[r2SCAN+rVV10] orthorhombic Ba1 Np1 Se3 [Pnma, no. 62]: convex hull distance ΔE_hull = 0.0 meV per atom, atomization energy per atom = 5.02 eV/atom, crystallographic density D_x = 6.84 g/cm^3
[r2SCAN+U] LiNiAmF6 [P-31c]: magnetisation μ_0M = 0.40 T
[r2SCAN meta-GGA] monoclinic Ag1 Bi2 In8 [C2/m, no. 12]: maximum ρλ over the transport axes = 16.8 ×10⁻¹⁶ Ω m²
[r2SCAN meta-GGA] orthorhombic Al1 Ga2 Sc3 [Cmmm, no. 65]: reflectivity at 450 nm = 55 %, reflectivity at 550 nm = 59 %, reflectivity at 633 nm = 61 %, reflectivity at 650 nm = 61 %
[r2SCAN meta-GGA] rhombohedral Al1 Cs2 O12 Te3 [R-3m, no. 166]: magnetization M = 0.06 μB per atom
[PET-OMAD-S (machine-learned potential)] monoclinic Cs2 S4 Sn2 Sr1 [C2/m, no. 12]: V/N = 31.0 Å³ per atom
[r2SCAN meta-GGA] orthorhombic Cr1 Mg1 N4 Zn2 [Pmn2_1, no. 31]: static dielectric constant ε_0 = 15.2
[r2SCAN+rVV10 with HSE06 band edges] hexagonal InGaO3(0001) covered by cubic Ba2MgWO6(111): VBO (Ba2MgWO6 relative to InGaO3) = 2.96 eV, CBO (Ba2MgWO6 relative to InGaO3) = 3.95 eV
[HSE06 hybrid DFT] double perovskite La2CoRuO6: calculated minimum direct energy gap = 1.86 eV
[PET-OMAD-S (machine-learned potential)] NaBrF2 [P63/mmc], at 8 GPa: lowest ω_opt(Γ) (< 0 if imaginary) = -68.62 1/cm
[r2SCAN+rVV10] monoclinic C6H5IO [P2_1/c, no. 14]: V/N = 11.2 Å³ per atom [measured: volume = 11.74 Å³/atom (300 K, diffraction)]
[r2SCAN shifted to the HSE06 gap] cubic CsSrF3 (cesium strontium fluoride) [Pm-3m, no. 221]: photon energy hν at the 10 per micron onset of direct absorption = 9.41 eV, direct-transition absorption coefficient α(589 nm) = 0.00 per μm, maximum theoretical PV efficiency for a 0.5-micrometer-thick absorber (direct absorption only) = 0.0 %
[r2SCAN meta-GGA] monoclinic Al2 Au8 Ca1 [C2/m, no. 12]: Ca 3d PDOS at E_F (states/eV/Ca atom) = 0.24, Au 5d PDOS at E_F (states/eV/Au atom) = 0.066, Al 3p PDOS at E_F (states/eV/Al atom) = 0.35
[Boltzmann equation in PET-OMat, on a structure that the potential relaxed and DFT didn't] cubic Mn1 Ni6 O8 [Fm-3m, no. 225], temperature: 300: average κ_L at room temperature (MLIP, BTE) = 13.18 W m⁻¹ K⁻¹, κ_L along the highest-κ_L direction (BTE, MLIP, 300 K) = 13.18 W m⁻¹ K⁻¹, κ_L along the lowest-κ direction at room temperature (MLIP, BTE) = 13.18 W m⁻¹ K⁻¹, anisotropy factor κ_lat(max)/κ_lat(min) at room temperature from the BTE with MLIP force constants = 1.00, mean phonon thermal conductivity κ_ph at room temperature for isotopically pure material (Boltzmann transport, machine-learned force field) = 13.37 W m⁻¹ K⁻¹, mean frequency-normalised phonon linewidth at room temperature from MLIP-based Boltzmann transport = 2.15 %
[rMS-RPBEl] trigonal As2 B3 P2 Sb1 [P3m1, no. 156]: formation energy per atom = -0.13 eV/atom
[r2SCAN+rVV10] cubic Eu3 In1 O1 [Pm-3m, no. 221]: shear modulus G = 26.4 GPa, Young's modulus E = 67.9 GPa, transverse contraction ratio = 0.29, crystallographic density D_x = 7.81 g/cm^3, bulk modulus under hydrostatic loading = 53.1 GPa, A_U = 0.22
[r2SCAN meta-GGA] monoclinic Ru1 Sc2 Si2 [C2/m, no. 12]: TCR at room temperature = 0.39 % per K, ρ(77 K) = 12 micro-ohm cm, 8 nm wire resistivity at room temperature along the best of three axes = 110 micro-ohm cm, current-weighted MFP at room temperature = 3.5 nm, transport relaxation time τ_tr (Drude model, 300 K) = 11 fs, electronic heat conductivity λ_e at room temperature by the Wiedemann–Franz–Lorenz law = 7.0 W m⁻¹ K⁻¹
[r2SCAN meta-GGA] hexagonal Ir2 Mg3 Pd1 Y3(11-20) surface [P-62m, no. 189], top layer 2 Mg, then Ir2Pd and, on the other side, top layer Mg, then 2 Y: surface energy averaged over both terminations = 1.16 J/m^2, mean surface stress (f_xx + f_yy)/2 (tension positive) = 1.8 N/m
[r2SCAN+rVV10] amorphous Si40Al31Hf29 oxide (remark: a learned potential made the glass; this method failed its lab check; its conductivities tend to be low): κ_AF(300 K) = 0.732 W m⁻¹ K⁻¹, coefficient of thermal diffusivity at room temperature = 0.345 mm²/s
[r2SCAN+U] rhombohedral Fe1 O8 V3 Zn2 [R-3m, no. 166]: m_e* (DOS) = 8.1 m₀, CB effective density of states at room temperature = 5.8e+20 per cm³, separation between the lowest conduction band and the next one of the same spin = 0.05 eV, separation between the spin-up and spin-down conduction band minima = 0.91 eV, effective hole mass = 4.0 m₀, hole density-of-states effective mass = 8.6 m₀
[HSE06 hybrid DFT] orthorhombic Ca1 Cu1 H5 Sr1 [Ama2, no. 40]: calculated minimum direct energy gap = 3.54 eV, calculated E_gap with SO coupling = 2.85 eV
[DFT (PBEsol)] rock-salt lead(II) selenide [Fm-3m, no. 225], (110)-plane biaxial strain: -2.4% (remark: without LO-TO splitting): highest-frequency Γ mode without LO–TO splitting = 82 1/cm [measured: unstrained PbSe (Fm-3m): zone-centre TO phonon = 44 cm⁻¹ (300 K)]
[r2SCAN meta-GGA] CsKIrF6 [P312]: Ir magnetic moment = 0.53 Bohr magnetons, F magnetic moment = 0.04 Bohr magnetons
[r2SCAN meta-GGA] tetragonal Cu1 Ni4 Sc5 [P4/mmm, no. 123]: free-carrier plasma energy without interband screening = 5.72 eV, minimum unscreened plasma energy over polarizations = 4.78 eV, lowest-energy plasmon = 13.35 eV, plasmonic quality factor −ε_1/ε_2 at 633 nm = 0.18, solar absorptance of an opaque sample = 40 %, T_lum (film thickness 10 nm) = 51 %